compound	space group	system	theory	remark	cell volume per atom [Å³/atom]	measured
CuV₂O₆ (copper metavanadate)	No. 2	-	r²SCAN	-	12.3	-
LaZnSi	No. 187	-	r²SCAN	-	22.6	-
Fe₂Co₃Ge	No. 164	-	TM	-	11.3	-
Ba2RhPdGe	P4/nmm	-	r²SCAN	-	29.4	-
TiNbSn2As2	P4mm	-	SevenNet-0 (machine-learned potential)	-	19.7	-
CoPtCu₁₀	No. 12	-	PBEsol	-	11.6	-
LaAuCu₂	No. 160	-	BLYP	-	21.7	-
AlS (aluminum monosulfide)	No. 12	-	HSE06+D3(BJ)	-	21.0	-
BiSb₃	No. 25	-	r²SCAN+rVV10	-	31.9	-
ZrCrZn₁₁	No. 12	-	r²SCAN	-	14.8	-
ordered MgZr₀.₅Ti₀.₅Ni₂Bi₂	No. 82	-	PBEsol	-	19.2	-
MgV₂B₆	No. 166	-	r²SCAN	-	8.1	-
InGaV2O6	Pna21	-	r²SCAN+U	-	11.3	-
Ca₂Zr₂BiSb	No. 99	-	r²SCAN+rVV10	-	27.0	-
ordered Sn₀.₅Ge₀.₅Pb₂	No. 8	-	r²SCAN	-	37.3	-
BaBiSb	No. 11	-	r²SCAN	-	37.3	-
rutile (titanium dioxide)	-	-	PBEsol	-	10.4	volume 10.38 Å³/atom (diffraction)
Zn2SnSiN4	I-4	-	r²SCAN+D3(BJ)	-	11.6	-
ZrSn₂PtS₈	No. 156	-	rev-vdW-DF2	-	21.7	-
RbAcTiSe₄	No. 11	-	r²SCAN+rVV10	-	31.9	-
Nb₂MoPt	No. 225	-	TM	-	16.5	-
Ti₂TaNi	No. 123	-	MACE-MPA-0 (machine-learned potential)	doubtful: it relaxed to a cell whose proportions differ from the given one's by over 8%	15.5	-
NbPt4	Imma	-	r²SCAN	-	15.9	-
Cs₂NiBr₅	No. 123	-	PBEsol	-	35.1	-
CaPd2Sn	R-3m	-	r²SCAN	-	21.3	-
CoNiSi	No. 12	ISPIN = 1	r²SCAN	-	10.4	-
LuTe (lutetium monotelluride)	No. 194	-	r²SCAN+rVV10	-	27.1	LuTe (Fm-3m): volume 26.48 Å³/atom (diffraction)
Ca₂PdNbO₆	No. 11	-	r²SCAN	-	12.1	-
CaSiN₂ (calcium silicon nitride)	No. 122	-	r²SCAN	-	12.0	CaSiN2 (Pbca): volume 12.11 Å³/atom (150 K, diffraction)
rocksalt sodium bromide	-	-	PBE	-	27.5	volume 26.65 Å³/atom (305 K, diffraction)
Y₂CBr₂	No. 164	-	r²SCAN+D4	-	24.0	-
HfPdAgAl	F-43m	-	r²SCAN	-	16.9	-